{"compound": "Ba2GaSnSe5", "space_group": "#36", "method": "r2SCAN+rVV10", "DOS at EF with SOC [per eV per atom]": 0.30}
{"compound": "PdAgZn4", "space_group": "#12", "method": "r²SCAN", "ħω_p (intraband, unscreened) [eV]": 7.95, "minimum unscreened ħω_p over polarizations [eV]": 7.07, "lowest plasmon energy [eV]": 12.05, "Q_LSP (−ε′/ε″) at 633 nm": 1.4, "percentage of solar radiation absorbed by an opaque slab [%]": 24, "luminous transmittance of a 10 nm thick film [%]": 34}
{"compound": "Ag2ZnIn2S5", "space_group": "#8", "system": "sulfur vacancy (VS), crystallographic site 2a located at 0.71, 0, 0.47", "method": "r2SCAN with HSE06 band edges", "(+2/0) defect level above the top of the valence band [eV]": 0.06, "(+2/0) defect level below the bottom of the conduction band [eV]": 1.18, "(0/-1) defect level above the top of the valence band [eV]": 1.14, "(0/-1) defect level below the bottom of the conduction band [eV]": 0.10}
{"compound": "YScTeS", "space_group": "#160", "method": "r²SCAN", "ρ × λ (worst axis) [×10⁻¹⁶ Ω m²]": 194}
{"compound": "NaRhF6", "space_group": "#148", "method": "SevenNet-0 (machine-learned potential)", "remark": "doubtful: it relaxed to a cell whose proportions differ from the given one's by over 8%", "formation enthalpy [eV atom⁻¹]": -1.77}
{"compound": "Li2PuSn3Se6", "space_group": "#12", "method": "r2SCAN+rVV10", "modulus of the Pu atomic spin moment with SO coupling [μB]": 4.24}
{"compound": "P-62m TaN(10-10) on P63/mmc WSe2(0001)", "method": "r2SCAN+rVV10 with HSE06 band edges", "remark": "this method failed a lab check: a barrier's change between two metals on one substrate", "Schottky barrier Φn [eV]": 0.391, "Schottky barrier Φp [eV]": 1.02}
{"compound": "CsGdHgSe3", "space_group": "#63", "system": "r2SCAN+rVV10 optimized structure", "method": "B3LYP", "calculated direct band gap [eV]": 2.67, "experiment": "band gap = 2.53 eV (orthorhombic, single crystal, (001) face)"}
{"compound": "Hf3FeRu4", "space_group": "P4/mmm", "method": "r2SCAN with spin–orbit coupling", "MAE/V [MJ/m³]": -0.65, "magnetic anisotropy ΔE [meV per magnetic atom]": -0.52, "spin magnetization [T]": 0.41}
{"compound": "Zn4O3S", "space_group": "#121", "system": "(110) slab, Zn-terminated, with 2 O beneath, from the bulk band edges", "method": "r²SCAN", "surface electron affinity (EA) [eV]": 4.38}
{"compound": "HfMoGe", "space_group": "#62", "method": "r²SCAN", "bulk modulus B [GPa]": 188}
{"compound": "LaPt", "space_group": "#63", "system": "(010) slab, Pt-terminated, with La beneath", "method": "r²SCAN", "electron work function [eV]": 3.24}
{"compound": "Y12MgCu6", "space_group": "#204", "method": "r²SCAN", "free-carrier plasma frequency [eV]": 1.27, "root-mean-square Fermi velocity [×10⁵ m/s]": 1.74, "ρλ [×10⁻¹⁶ Ω m²]": 58.2}
{"compound": "SnPt3Ge2", "space_group": "P6/mmm", "method": "LDA", "lowest optical phonon frequency at Γ (imaginary shown as negative) [cm^-1]": -39.21}
{"compound": "C8H5NO", "space_group": "#14", "method": "r2SCAN+rVV10", "average electron effective mass [m0]": 5.10}
{"compound": "CaTiVO5", "space_group": "#15", "method": "r2SCAN+U", "Curie–Weiss temperature [K]": 7.0}
{"compound": "ScCu4ZnAl2", "space_group": "#166", "method": "r²SCAN", "Sc 3d partial density of states at the Fermi level per eV per Sc atom": 1.22, "Cu 3d partial density of states at the Fermi level per eV per Cu atom": 0.11, "Zn 3d partial density of states at the Fermi level per eV per Zn atom": 0.013, "Al 3p partial density of states at the Fermi level per eV per Al atom": 0.51}
{"compound": "CeZr2F11", "space_group": "Ibam", "method": "HSE06", "calculated band gap Eg [eV]": 4.26}
{"compound": "amorphous Si48Se52", "method": "r2SCAN with HSE06's shift", "remark": "a learned potential made the glass", "refractive index at a wavelength of 1550 nm": 2.438}
{"compound": "Ti4Nb4Zn", "space_group": "#139", "system": "neutral zinc-on-niobium antisite defect (ZnNb), 27-atom simulation cell", "method": "optB88-vdW", "mean density of states in a window of roughly ±0.4 eV centred on EF [states/eV per atom]": 1.188}
{"compound": "Cs2LiCuCl4", "space_group": "#70", "method": "r2SCAN+rVV10", "distance to the convex hull [meV/atom]": 11, "crystal binding energy relative to isolated atoms [eV atom⁻¹]": 3.43, "ρ [g cm⁻³]": 3.51}
{"compound": "ordered Mg0.5Zn0.5Te", "space_group": "#115", "method": "r2SCAN+rVV10", "formation enthalpy [eV atom⁻¹]": -0.76}
{"compound": "ordered La3As1.5P0.5", "space_group": "#8", "system": "ε_[100] = +1.5%, uniaxial", "method": "AM05", "calculated band gap Eg [eV]": 0.00}
{"compound": "CaHfTi2O7", "space_group": "#2", "system": "niobium replacing titanium (NbTi), atomic position 2i: 0.13, 0.88, 0.25", "method": "r2SCAN with HSE06 band edges", "(+1/0) defect level above the top of the valence band [eV]": 3.87, "(+1/0) defect level below the bottom of the conduction band [eV]": 0.76}
{"compound": "Co3Ni2Rh2", "space_group": "#12", "method": "r²SCAN", "magnetic moment per atom [μB per atom]": 1.29}
{"compound": "Li8Nd7Ge10", "space_group": "#65", "method": "r²SCAN", "ε1 at 633 nm": 8.5, "imaginary part of the dielectric constant at a wavelength of 633 nm": 18}
{"compound": "Pm-3m BaSnO3(100) on P42/nmc HfO2(001)", "method": "r2SCAN+rVV10", "interfacial work of separation [J/m^2]": 1.36, "shortest film–substrate distance [Å]": 2.02, "interface dipole (ID) [eV]": -1.27}
{"compound": "Co2V3W(PO4)6", "space_group": "#1", "method": "r2SCAN+U", "local magnetic moment on W [μB]": -0.45}
{"compound": "Ag2CdSnSe2S2", "space_group": "#42", "system": "fluorine replacing selenium (FSe), under the most favorable growth conditions for the defect", "method": "r2SCAN+rVV10 with HSE06 band edges", "remark": "further charges may be stable", "formation energy E_f of the defect with charge +1 for a Fermi level at the top of the valence band [eV]": 0.62, "formation energy E_f of the defect with charge -1 for a Fermi level at the top of the valence band [eV]": 2.21}
{"compound": "Ta2Fe", "space_group": "I4/mmm", "method": "r2SCAN with spin–orbit coupling", "m_orb(Fe) for M ∥ c [μB]": 0.069, "orbital moment per Fe atom (M ∥ a) [μB]": 0.075}
{"compound": "zinc-blende AlSb", "method": "PET-OMAD-S (machine-learned potential)", "average volume per atom [Å³ per atom]": 29.1, "experiment": "volume = 28.86 Å³/atom (diffraction)"}
{"compound": "Al2HfO5", "space_group": "Cmcm", "system": "electrons", "method": "HSE06 with spin–orbit coupling", "thermopower at 600 K for a doping level of 1e+18 cm⁻³ [uV/K]": -545, "thermopower at 600 K for a doping level of 1e+19 cm⁻³ [uV/K]": -353, "thermopower at 600 K for a doping level of 1e+20 cm⁻³ [uV/K]": -202, "thermopower at 600 K for a doping level of 1e+21 cm⁻³ [uV/K]": -95}